According to GGA-PBEsol, Heusler LuPd2In (Fm-3m) has a lowest Γ-point phonon frequency excluding acoustic modes (imaginary reported as negative) of 92.70 cm-1, a directionally averaged linear coefficient of thermal expansion (CTE) at 300 K of 14.11 ppm/°C, an overall Grueneisen parameter (T = 300 K) of 2.385, a CP(T = 300 K) of 101.80 J/(mol K) and an entropy at 298.15 K of 176.48 J/(mol K). At the PBEsol+DMFT at 600 K with a fixed double counting, paramagnetic level, Tc (#164) (double counting: fixed, kelvin: 600) shows a paramagnetic DMFT band gap of 0.0 eV, a mass renormalisation factor within DMFT of 1.2, a DMFT electronic specific heat coefficient per formula unit of 2.9 mJ/(mol K²), a maximum single-axis long-lived local moment of the paramagnetic phase from DMFT of 0.1 μ_B and a highest DMFT-calculated instantaneous local moment along the quantization axis of 1.74 μ_B. Experimentally, Tc (P63/mmc) has a Sommerfeld coefficient of 4.84 mJ/(mol K²). Experimentally, Tc (phase not stated) has a band gap of 0 eV (metallic, no gap). According to PET-OMAD-S (machine-learned potential), α-CoNaO2 has a lowest Γ-point phonon frequency excluding acoustic modes (imaginary reported as negative) of 195.8 cm-1, a directionally averaged linear coefficient of thermal expansion (CTE) at 300 K of 8.710 ppm/°C, a basal-plane linear expansion coefficient α⊥ at 300 K of 0.067 ppm/°C, a linear expansion coefficient α∥c at 300 K of 26.00 ppm/°C, an overall Grueneisen parameter (T = 300 K) of 1.162 and a CP(T = 300 K) of 75.72 J/(mol K). Measurements on it find a linear thermal expansion coefficient of 9.8 10⁻⁶/K (O3-type layered, powder, in the basal plane, 300 K, temperature-dependent synchrotron XRD) and a linear thermal expansion coefficient of 17.1 10⁻⁶/K (O3-type layered, powder, along c, 300 K, temperature-dependent synchrotron XRD). At the r2SCAN, harmonic level, ThS (#225) shows a high-to-low edge ratio of the lowest-lying vibrational band gap at the r2SCAN level (1 if no gap opens) of 2.68, a ZPVE (r²SCAN) of 34.2 meV/atom, a r2SCAN vibrational entropy at 298 K of 68.6 J/(mol K) and a harmonic heat capacity CV at 298 K (r2SCAN) of 46.0 J/(mol K). Experimentally, ThS (Fm-3m) has a standard entropy of 70.6 J/(mol K) (298 K, adiabatic calorimetry) and a heat capacity of 47.72 J/(mol K) (298.15 K, adiabatic calorimetry). According to r2SCAN+U, harmonic, MoLi4O5 (#2) has a r2SCAN+U top-to-bottom frequency ratio of the first phonon gap (1 if gapless) of 1, a r2SCAN+U ZPE of 72.5 meV/atom and a vibrational entropy at 298 K (r2SCAN+U) of 159 J/(mol K). According to PET-OMAD-S (machine-learned potential), β-Mg3As2 (#164) has an entropy at 298.15 K of 159.10 J/(mol K). At the PBEsol, harmonic level, ZrGe (Fm-3m) (element: Ge) shows a top-to-bottom frequency ratio of the lowest-lying gap in the PBEsol phonon spectrum (1 when there is no gap) of 1, an E_ZPE from PBEsol phonons of 33.7 meV/atom, a vibrational contribution to the entropy at T = 298 K from DFT-PBEsol of 61.6 J/(mol K), a mean vibration frequency ⟨ω⟩ of germanium atoms with the PBEsol functional of 191 cm-1, a PBEsol ⟨F⟩ of Ge of 170 N/m and a 1D u_rms (Ge, 0 K, PBEsol) of 0.0375 angstrom. According to GGA-PBEsol, half-Heusler SnNiHf (#216) has a directionally averaged linear coefficient of thermal expansion (CTE) at 300 K of 7.898 ppm/°C, an overall Grueneisen parameter (T = 300 K) of 1.563, a CP(T = 300 K) of 71.46 J/(mol K) and an entropy at 298.15 K of 99.03 J/(mol K).